Simulation summary

Q: What does r2SCAN+SOC give for Cs2Pd3S4 in P63/mmc, hexagonal?
A: The r2SCAN gap with the coupling is 1.56 eV.

Q: What does DFT-PBEsol give for BaCrO4 (barium chromate) in I41/a, tetragonal?
A: The volume is 15.3 Å³/atom.
Measurements on BaCrO4 (Pnma) find a volume of 15.38 Å³/atom (diffraction).

Q: What does N12 give for Be2Mg2Se3Te in R3m, rhombohedral?
A: The lowest optical phonon at the zone centre (negative if imaginary) is 17.99 cm⁻¹.

Task: estimate the DFT-r2SCAN result for LiErW2O8 in P2/c, monoclinic.
Answer: highest phonon frequency 936 cm-1, highest longitudinal phonon frequency at gamma 936 cm-1, mean phonon frequency 383 cm-1, Debye temperature of the mean phonon frequency 735 K, widest phonon gap 17 cm-1 and zero point energy 71.3 meV/atom

Task: estimate the r2SCAN with HSE06 band edges result for Cl incorporated on the O sublattice in orthorhombic lanthanum gallate in Pnma, orthorhombic (4c position, (x, y, z) = (-0.01, 0.25, 0.93), growth chemical potentials minimizing the defect's E_form) (remark: further charges may be stable).
Answer: formation energy with Fermi level in mid gap 2.61 eV

Task: estimate the r2SCAN+rVV10 and r2SCAN result for WSe2 (tungsten diselenide) in P-6m2, hexagonal.
Answer: electron Frohlich coupling 0.015, electron polaron binding 0.47 meV, electron polaron mass 0.58 m_e, hole Frohlich coupling 0.021, hole polaron binding 0.65 meV and hole polaron mass 1.1 m_e

Q: What does DFT-r2SCAN give for SiF4 (silicon tetrafluoride) in I-43m, cubic (under 6 GPa)?
A: The theoretical smallest direct gap is 9.841 eV.

Q: What does MACE-MPA-0 (machine-learned potential) give for a neutral O vacancy in La2ZnPtO6 in R-3 (30-atom cell, from the pure elements)?
A: The formation energy is 2.87 eV.

Q: What does DFT-HSE06 give for Cu5O(PO4)3 in P21/m?
A: The theoretical gap of one spin is 3.37 eV.

Q: What does DFT-r2SCAN give for EuNb2V2 in P21/c, monoclinic?
A: The formation energy is 0.06 eV/atom.

Task: estimate the PET-MAD-S 1.6 (machine-learned potential) result for TaIrSi in Pnma, orthorhombic.
Answer: formation energy -0.88 eV/atom

Q: What does DFT-r2SCAN give for AgZn3Ga12 in C2/m, monoclinic?
A: The width of hyperbolic range is 0.00 eV and the mean interband ε2 from 800 to 2500 nm is 84.

Task: estimate the DFT-r2SCAN result for Ca4AgAu3 in Pmm2.
Answer: states at the Fermi level 0.61 per eV per atom

Q: What does DFT-r2SCAN give for Sr(N3)2 (strontium azide) in Fddd, orthorhombic?
A: The energy above hull is 60 meV/atom, the cohesive energy is 4.59 eV/atom and the density is 2.73 g/cm³.
In experiments on it, the density is 2.73 g/cm³.

Task: estimate the r2SCAN+rVV10 result for Rb2YBiSe4 in P2/m.
Answer: electron density of states mass 0.48 m_e, effective density of conduction states at 300 K 8.3e+18 per cm³, distance to the next conduction band 0.61 eV, hole mass 0.90 m_e, hole density of states mass 1.8 m_e and effective density of valence states at 300 K 5.9e+19 per cm³

Q: What does RPA@r2SCAN give for BaCaO2 in P4/mmm?
A: The formation energy is -2.82 eV/atom.